Simulation summary

Compound, Symmetry, System, measured, Theory, Remark, Result
Mo₃Cu, "P2/m, No. 10", -, -, r2SCAN+SOC, doubtful: it includes the strain energy of another functional's geometry, ΔE_f 0.2 eV/atom
Sc₃Ru₂PdSn₃, "P-62m, No. 189", -, -, r2SCAN, -, number of 5s electrons per tin atom in filled states 1.4; centroid of the occupied Sn 5s PDOS (E_F = 0) -7.92 eV; number of 5p electrons per tin atom in filled states 2.9; centroid of the occupied Sn 5p PDOS (E_F = 0) -3.07 eV
Ti₃NiPt₂GaAl₂, "Amm2, No. 38", -, -, r2SCAN, -, ρλ along the worst axis 174 ×10⁻¹⁶ Ω m²; spin polarization of the current 5 %
L21 Cu₂ZnAl, -, -, -, r2SCAN, -, ε_2^inter(0.5 eV) 1.8; ε_2^inter(0.75 eV) 0.52; ε_2^inter(1 eV) 0.24; ε_2^inter(1.25 eV) 0.15; ε_2^inter(1.5 eV) 0.52; ε_2^inter(2 eV) 27
K₃SbI₆, "P2₁/c, No. 14", -, -, r2SCAN+rVV10, -, electric field gradient V_zz at Sb 2.10 ×10²¹ V/m²; (V_xx − V_yy)/V_zz at the Sb site 0.18; magnitude of e²qQ/h at the Sb site 27.5 MHz; max. NQR freq. (Sb) 8.21 MHz
Cs₂NaIrCl₆, "Fm-3m, No. 225", "uniaxial ε_[110] = +1.6%, ε_⊥ = 0", -, r2SCAN, -, mean NN distance 2.670 angstrom; distance from cesium to the closest atom in its first coordination shell 3.653 angstrom; distance from Cs to its farthest first-shell neighbor 3.711 angstrom
AgScIrPt, "F-43m, No. 216", -, -, PET-MAD-S 1.6 (machine-learned potential), -, volume 16 A^3/atom
cubic MnZrF₆, -, -, -, PET-OMat-S (machine-learned potential), -, min. optical phonon freq. at Γ (imag. as negative) 22.11 cm⁻¹
Zn3WN4, Pmn21, interstitial N, -, r2SCAN with HSE06 band edges, further charges may be stable, ε(0/-) − E_v 2.53 eV; E_c − ε(0/-) 1.31 eV; ε(-/3-) − E_v 3.75 eV
trigonal MgCl₂(0001) with a rhombohedral RbHoO₂(0001) overlayer, -, -, -, r2SCAN+rVV10, -, ideal work of separation 0.146 J m⁻²; shortest interfacial contact distance 3.61 angstrom; interfacial dipole shift -0.172 eV
VPd₃, "P6₃/mmc, No. 194", "In_{Pd}, 1-in-18 replacement", -, HSE06, -, total spin moment m_s of the cell 12.54 Bohr magnetons
Ca₂CeThP₄, "P2/m, No. 10", -, -, r2SCAN+rVV10, -, hole effective mass along the b axis 0.92 m_0; m_h at 9° to the (001) plane normal 0.98 m_0; hole effective mass at 9° from the a axis 1.2 m_0
Mg₂LuBiO₆, "R3, No. 146", -, -, PBEsol, -, calculated lowest direct bandgap 1.723 eV
Al₄Se₃S₃, "Cm, No. 8", -, -, r2SCAN+D3(BJ), -, volume 21 A^3/atom
ZnSi2As2, I41/amd, -, -, r2SCAN+rVV10, -, volume 21 A^3/atom
M'-type YTaO₄, -, -, "formation enthalpy -2067 kJ/mol (M' monoclinic, powder, 298 K, oxide melt solution calorimetry with literature oxide enthalpies)", BEEF-vdW, -, ΔE_f -3.3 eV/atom